Q: What does r²SCAN+U give for Ra4GdMn3O12 in No. 166?
A: The volume is 14.6 Å³ per atom.

Q: What does PET-OMAD-S (machine-learned potential) give for La4Y2Ge3Se3 in Cm?
A: The volume is 27.4 Å³ per atom.

Q: What does DFT (PBEsol) give for FeIr2Cd3 in No. 123 (remark: not the ground state)?
A: The volume is 15.9 Å³ per atom.

Task: estimate the r2SCAN meta-GGA result for NbCoAs in No. 62.
Answer: volume 13.9 Å³ per atom

Task: estimate the DFT (PBEsol) result for AgIr7 in P4/mmm (-0.5% biaxial strain in the (110) plane).
Answer: volume 14.3 Å³ per atom

Q: What does HSE06 hybrid DFT give for beryllium diphosphide in No. 14 (external pressure of 5 GPa)?
A: The volume is 15.3 Å³ per atom.

Q: What does DFT (PBEsol) give for CsTiSe2 in No. 15 ((100) in-plane biaxial strain of -3%)?
A: The volume is 33.0 Å³ per atom.

Task: estimate the AM05 result for PdNi2Ga in P4/mmm (+1.6% biaxial strain in the (110) plane).
Answer: volume 12.4 Å³ per atom

Q: What does r2SCAN meta-GGA give for TiNbNi in No. 69?
A: The volume is 15.1 Å³ per atom.

Task: estimate the PET-OMat-S (machine-learned potential) result for Ti5Co3 in No. 123 (external pressure of 3 GPa).
Answer: volume 13.7 Å³ per atom

Task: estimate the r2SCAN meta-GGA result for K2U2O7 in Imma.
Answer: volume 17.0 Å³ per atom
In the lab, K2U2O7 (P21) shows a volume of 15.93 Å³/atom (diffraction).

Task: estimate the r2SCAN meta-GGA result for Ba2VO4 in P21/c.
Answer: volume 17.3 Å³ per atom

Q: What does r²SCAN+rVV10 give for ZrZnBi2 in Pnma?
A: The volume is 24.0 Å³ per atom.

Q: What does BEEF-vdW give for Ge2N2O in No. 36?
A: The volume is 14.2 Å³ per atom.
As measured, it has a volume of 13.68 Å³/atom (diffraction).

Q: What does r²SCAN+rVV10 give for InGaSe3 in No. 9?
A: The volume is 26.8 Å³ per atom.

Q: What does DFT (PBEsol) give for potassium oxide in No. 62?
A: The volume is 19.7 Å³ per atom.
Measurements on K2O (Fm-3m) find a volume of 22.22 Å³/atom (diffraction).

Q: What does HSE06 hybrid DFT give for BeAl10Si5C4N12 in No. 156?
A: The volume is 10.1 Å³ per atom.

Q: What does GFN1-xTB (tight binding) give for GaAl3PAs3 in Cm (-1.5% biaxial strain in the (010) plane)?
A: The volume is 21.6 Å³ per atom.

Task: estimate the DFT (PBEsol) result for FePdB2 in No. 74 (ferromagnetic (010) planes stacked antiferromagnetically).
Answer: volume 8.9 Å³ per atom

Task: estimate the r²SCAN+D3(BJ)-ATM result for Ti3NbCu2Al6 in R3m.
Answer: volume 14.9 Å³ per atom

Task: estimate the DFT (PBEsol) result for ordered RbO4I0.5Br0.5 in No. 119 (external pressure of 2.5 GPa).
Answer: volume 17.5 Å³ per atom

Q: What does revTPSS give for Cu8Ge in No. 139?
A: The volume is 11.6 Å³ per atom.

Q: What does DFT (PBEsol) give for MgLaCuP2 in No. 8?
A: The volume is 20.0 Å³ per atom.

Task: estimate the vdW-DF-cx result for BeI2 in I41/acd.
Answer: volume 32.6 Å³ per atom
Measurements on it find a volume of 33.01 Å³/atom (diffraction).

Q: What does r2SCAN meta-GGA give for CaCoRhB2 in I-4m2?
A: The volume is 13.6 Å³ per atom.

Q: What does r²SCAN+U give for Mn4OF8 in No. 9?
A: The volume is 13.7 Å³ per atom.

Task: estimate the r2SCAN meta-GGA result for GdCrB4 in No. 55.
Answer: volume 10.0 Å³ per atom

Task: estimate the r²SCAN+U result for Mn2VO4 in No. 1.
Answer: volume 11.4 Å³ per atom

Task: estimate the MS-B86bl result for rock-salt tantalum carbide.
Answer: volume 11.1 Å³ per atom
Experimentally, TaC (Fm-3m) has a volume of 11.04 Å³/atom (diffraction).

Q: What does r2SCAN meta-GGA give for MgCu2InGaS5 in No. 8?
A: The volume is 20.4 Å³ per atom.

Q: What does r2SCAN meta-GGA give for ZnFe2GeN4 in No. 121?
A: The volume is 11.3 Å³ per atom.

Q: What does HSE06 hybrid DFT give for LuCuO3 in No. 62?
A: The volume is 11.0 Å³ per atom.